Computed values

Within DFT-r2SCAN, EuAu2GaAl [P4/nmm] is found to have an electric field gradient Vzz at Eu of 4.56 ×10²¹ V/m², an EFG asymmetry parameter η at the Eu site of 0.01, a Eu quadrupolar coupling constant CQ (absolute value) of 99.6 MHz, a highest pure quadrupole resonance frequency of europium of 29.9 MHz, an electric field gradient Vzz at Ga of -0.64 ×10²¹ V/m² and an EFG asymmetry parameter η at the Ga site of 0.09.
Hf3S4Te2 [C2/m] was studied in optB88-vdW, where its enthalpy of formation equals -1.51 eV per atom.
Cr2WSe5 [P-3] was studied in r²SCAN+rVV10, where its V/N equals 20.6 A^3/atom.
SrMnPuO6 [P-31c] was studied in r²SCAN+U, where its enthalpy of formation equals -2.54 eV per atom.
Within r²SCAN with spin–orbit coupling, valence-band holes in CuPt2S4 [P2/m] (remark: The undoped crystal's own electrons and holes change the coefficient by 10 μV/K or more up to 10¹⁹ per cm³ at 600 K and up to 10²⁰ at 900 K, and the second set's often at heavier doping and lower temperature too. Those values, of which some even have their sign reversed, hang on the gap, and on giving electrons and holes the same relaxation time. r2SCAN usually makes a gap too narrow. HSE06 gives these bands a gap of 0.98 eV) is found to have a thermoelectric power at 600 K and a carrier density of 1e+18 cm⁻³ of -35 μV/K, a thermoelectric power at 600 K and a carrier density of 1e+19 cm⁻³ of 347 μV/K, a thermoelectric power at 600 K and a carrier density of 1e+20 cm⁻³ of 258 μV/K and a thermoelectric power at 600 K and a carrier density of 1e+21 cm⁻³ of 117 μV/K.
Within DFT-r2SCAN, LaRuSn2 [P21/m] is found to have an interband imaginary permittivity ε″ at 3 eV of 14 and an interband imaginary permittivity ε″ at 5 eV of 9.4.
Within r²SCAN+rVV10, amorphous Si0.5Ca0.29B0.21O1.6 (remark: a learned potential made the glass) is found to have a longitudinal sound speed cL of 5.14 km/s and a transverse sound velocity vt of 2.87 km/s.
Within r²SCAN with HSE06 band edges, a native dysprosium interstitial (Dy_i) in cubic dysprosium oxide (optimal growth conditions for forming the defect) is found to have a ΔHf (EF = E_VBM + Eg/2) of -0.32 eV.
Within DFT-r2SCAN, Rh3BiTe [Pmc21] is found to have a resistivity–mean free path product along the worst axis of 49.3 ×10⁻¹⁶ Ω m².
IrP2 (iridium diphosphide) [P21/c] was studied in GW (G0W0 from r²SCAN), where its theoretical energy gap equals 1.18 eV. In experiments on IrP2 (P21/c), the optical gap is 1.0 eV (arsenopyrite, powder, 295 K, approximate, diffuse reflectance).
Within r²SCAN+rVV10, CmIBr2 [C2/m] is found to have a m*_DOS (electrons) of 27 mₑ, an electron effective density of states (Nc) at 300 K of 3.5e+21 per cm³, an E(next same-spin CB) − E(lowest CB) of 0.03 eV, a hole effective mass of 1.2 mₑ, an in-plane hole effective mass m*h,∥ of 1.6 mₑ and a hole density-of-states effective mass of 1.6 mₑ.
SrCuO2 [Cmcm] (+3.38% shear strain between [001] and [100]) was studied in DFT-HSE06, where its theoretical energy gap equals 0.00 eV. In experiments on unstrained SrCuO2 (Cmcm), the band gap is 1.42 eV (single crystal, 300 K, polarized absorption).
Li2Ba2USe5 [C2/m] was studied in r²SCAN+rVV10, where its VBM-referenced center of mass of the occupied Se 4p partial DOS equals -2.41 eV.
The (010) surface plane of Cd2P2O7 (cadmium pyrophosphate) [P-1] (outermost layer a half-occupied layer of O, subsurface O, from the bulk band edges) was studied in DFT-HSE06, where its conduction band minimum below the vacuum level equals 4.05 eV.
Within r²SCAN+U, 2H-BaNiO3 [P63/mmc] is found to have a bulk modulus K of 99 GPa.
Within DFT-r2SCAN, Ca2PdZn4Ga3 [P-4m2] is found to have a Poisson's ratio ν of 0.36, a density of 5.82 g/cm³ and a B of 69.9 GPa.
Within DFT-r2SCAN, Pr3SbO7 [Cmcm] is found to have a number of electrons in occupied 2p states per O atom of 4.9 and a VBM-referenced center of mass of the occupied O 2p partial DOS of -1.84 eV.
the a-Ta0.8B0.2O2.3/Si3Ge interface was studied in DFT-r2SCAN (remark: a learned potential made the glass; this method failed its lab check), where its density of the dielectric equals 6.099 g/cm³ and its insulator ε∞ equals 3.602.
Within DFT-HSE06, Cu3AuSn6 [R-3m] (constrained to the Pd3AuSn6 lattice) is found to have a density of states N(E) averaged over approximately EF ± 0.2 eV of 0.383 states/eV per atom.
Within r²SCAN with spin–orbit coupling, valence-band holes in Y2MgTe4 [C2/m] (remark: The undoped crystal's own electrons and holes change the coefficient by 10 μV/K or more up to 10¹⁸ per cm³ at 900 K, and the second set's often at heavier doping and lower temperature too. Those values hang on the gap, and on giving electrons and holes the same relaxation time. r2SCAN usually makes a gap too narrow. HSE06 gives these bands a gap of 1.25 eV) is found to have a thermoelectric power at 300 K and a carrier density of 1e+18 cm⁻³ of 418 μV/K, a thermoelectric power at 300 K and a carrier density of 1e+19 cm⁻³ of 236 μV/K, a thermoelectric power at 300 K and a carrier density of 1e+20 cm⁻³ of 112 μV/K and a thermoelectric power at 300 K and a carrier density of 1e+21 cm⁻³ of 32 μV/K.
Within DFT-r2SCAN, Fe4NiPt [Pmmm] is found to have a Ni atomic magnetic moment μ(Ni) of 0.90 μ_B and a Pt atomic magnetic moment μ(Pt) of 0.43 μ_B.
Within DFT-HSE06, a neutral vanadium vacancy defect (Va_V) in Hf3VCN3 [Amm2] (32-atom supercell) is found to have a net spin magnetic moment per cell of 4.621 μ_B and a largest local magnetic moment (spin contribution) of 1.865 μ_B.
Within r²SCAN+U, CaSnVO5 [C2/c] is found to have a theoretical energy gap of 1.21 eV.
Within DFT-r2SCAN, Pd2Cu3Ag2 [C2/m] is found to have an enthalpy of formation of -0.04 eV per atom.
LiWAs [F-43m] (NM calculation) was studied in r²SCAN+rVV10, where its density equals 9.06 g/cm³, its cohesive energy equals 3.96 eV per atom and its density of states at the Fermi level equals 1.386 per eV per atom.
Within r²SCAN+U+rVV10, the (21-30) surface plane of CsNiCl3 (cesium nickel chloride) [P63/mmc] (outermost layer Cl, subsurface Cl, Cs and Cl) is found to have an E − E_VBM of occupied surface states of 0.67 eV, a lowest empty surface level below the bottom of the conduction band of 0.14 eV and a direction-averaged surface stress (tensile positive) of -0.1 N/m.
A native rubidium interstitial (Rb_i) in RbMoO3(IO3) (rubidium molybdenyl iodate) [Pna21] was studied in r²SCAN with HSE06 band edges (remark: further charges may be stable), where its unpaired electron number in the q = +1 state equals 0.00 and its unpaired electron number in the q = 0 state equals 1.
Within DFT-r2SCAN, Y2ScCu4Ge2Si2 [Immm] is found to have a colour parameter L* of 74, a colour parameter a* of 3, a CIELAB yellow-blue coordinate b* of 0.00 and a CIELAB chroma of 3.
Within DFT-r2SCAN, TaSi2 (tantalum disilicide) [Cmcm] is found to have a V/N of 14.9 A^3/atom. Experiment gives TaSi2 (P6422) a volume of 14.47 Å³/atom (diffraction).
Fe4CoGa [P4/mmm] was studied in DFT-r2SCAN, where its fractional change in magnetic moment per fractional change in volume equals 0.65 and its B equals 163 GPa.
Within DFT-r2SCAN, Rh5GaSn2 [Pbam] is found to have a mean atoms-in-molecules (AIM) charge on Rh of -0.47 e, a mean atoms-in-molecules (AIM) charge on Ga of 0.62 e and a mean atoms-in-molecules (AIM) charge on Sn of 0.87 e.
Within r²SCAN with spin–orbit coupling, MgAl2Si6O16 [P1] is found to have a r2SCAN band gap with spin-orbit coupling of 5.51 eV.